Cr5Si3 (I4/mcm) was studied in r2SCAN, where its unscreened intraband plasma energy equals 1.42 eV, its position of the lowest plasmon resonance equals 21.88 eV, its solar absorptance of an opaque sample equals 45 %, its T_lum (film thickness 10 nm) equals 20 % and its average interband ε₂ between 800 and 2500 nm equals 36.
The neutral Br vacancy (VBr) (site 2 of 2) in HgCu₂Br₃I (Cm, monoclinic) (35-atom supercell, referenced to the pure elements) was studied in PBEsol, where its E_form equals 1.79 eV.
La incorporated on the Sr sublattice (LaSr) in Cu₂SrGeS₄ (P3₂21, trigonal) (growth conditions most conducive to defect formation) was studied in r2SCAN with HSE06 band edges, where its defect formation energy at mid-gap equals 0.80 eV.
Within r2SCAN, Pd₃Zr₂Mg (P4/mmm, tetragonal) is found to have an EFG Vzz (Mg) of -0.06 ×10²¹ V/m², a magnesium electric field gradient (EFG) asymmetry parameter of 0.00, a modulus of the magnesium nuclear quadrupole coupling e²Qq/h of 0.291 MHz, a max. NQR freq. (Mg) of 0.087 MHz, an EFG Vzz (Zr) of -1.00 ×10²¹ V/m² and a zirconium electric field gradient (EFG) asymmetry parameter of 0.00.
MoLiRbCl₆ (C2, monoclinic) was studied in HSE06, where its calculated minimum direct band gap equals 1.55 eV.
Within r2SCAN shifted to the HSE06 gap, Ac₃YCs₄O₈ (R3̄m, rhombohedral) is found to have a direct-transition absorption onset at α = 1 × 10⁴ cm⁻¹ of 4.03 eV, a calculated absorption onset energy minus bandgap of 0.49 eV, a direct-transition absorption onset at α = 10 × 10⁴ cm⁻¹ of 5.42 eV, an α_direct at λ = 589 nm of 0.00 per μm and an ideal solar cell efficiency for a 0.5 μm thick absorber with direct absorption only of 0.2 %.
Within r2SCAN, SrMgAsF (P4/nmm) is found to have an n-type DOS effective mass of 0.44 mₑ, a conduction-band effective DOS at 300 K of 7.2e+18 per cm³, an energy separation to the next conduction band of 0.78 eV, an effective mass of holes of 0.70 mₑ, a hole DOS mass mdh of 6.8 mₑ and an effective density of states for holes at T = 300 K of 4.4e+20 per cm³.
Within r2SCAN+U+rVV10, VTaO₅ (Cc, monoclinic) is found to have a net spin moment of 0.00 μB per atom.
Within r2SCAN+rVV10, rock-salt RbCl (Fm3̄m, cubic) (remark: without LO-TO splitting) is found to have a highest phonon wavenumber at q = 0 (without LO–TO splitting) of 127 cm⁻¹. In the lab, RbCl (Fm-3m) shows a highest zone-centre phonon of 118 cm⁻¹ (film, far-infrared transmission).
Within r2SCAN with HSE06 band edges, Li on Mg's site in Mg2SiSe4 (Pnma) (site 4c at 0.23 0.25 0.49) (remark: further charges may be stable) is found to have a zero-phonon line for electron capture in charge state 0 of 2.65 eV, a relaxation energy for electron capture in charge state 0 of 0.50 eV, a mean phonon energy Eph for capture of an electron by the 0 charge state of 31 meV, a Huang–Rhys factor S (lower bound, electron capture, q = 0) of 16.2, a classical CC-diagram barrier to nonradiative electron trapping by a defect of charge 0 of 2.31 eV and an Eem (radiative e⁻ capture, initial charge 0) of 2.15 eV.
In₃PdRh₂La₃ (P6̄2m, hexagonal) was studied in r2SCAN (remark: metallic, and in good metals electrons carry most of the heat), where its B/G ratio equals 3.02, its compressional wave velocity equals 3.87 km/s, its shear wave velocity equals 1.86 km/s, its mean sound speed equals 2.09 km/s, its Debye temperature (ΘD) equals 217 K and its minimum phonon thermal conductivity equals 0.51 W m⁻¹ K⁻¹.
Within r2SCAN+SOC, electrons in the conduction band of CuBaAs (P6̄m2, hexagonal) (remark: The undoped crystal's own electrons and holes change the coefficient by 10 μV/K or more up to 10¹⁹ per cm³ at 300 K, up to 10²⁰ at 600 K and up to 10²¹ at 900 K, and the second set's often at heavier doping and lower temperature too. Those values, of which some even have their sign reversed, hang on the gap, and on giving electrons and holes the same relaxation time. r2SCAN usually makes a gap too narrow. HSE06 gives these bands a gap of 0.55 eV) is found to have a maximum S²σ/τ at 300 K of 46 ×10¹⁰ W/(m K² s), a maximum S²σ/τ at 600 K of 81 ×10¹⁰ W/(m K² s) and a maximum S²σ/τ at 900 K of 87 ×10¹⁰ W/(m K² s).